DFT results

When NbTiN2 in P-6m2, no. 187 (+1% uniaxial strain along [0001]) is calculated with optB88-vdW, the volume is 10.3 Å³/atom.

When BeSrF4 in I41/amd, no. 141 is calculated with r2SCAN meta-GGA, the volume is 13.7 Å³/atom.

When rock salt KBr is calculated with r2SCAN meta-GGA, the volume is 36.0 Å³/atom. When it is measured, the volume is 35.69 Å³/atom (diffraction).

We ran DFT (PBEsol) on fluorite-type CoSi2 in Fm-3m (-1% uniaxial strain along [110]) and found that its volume is 12.4 Å³/atom. In experiments on unstrained CoSi2 (Fm-3m), the volume is 12.87 Å³/atom (diffraction).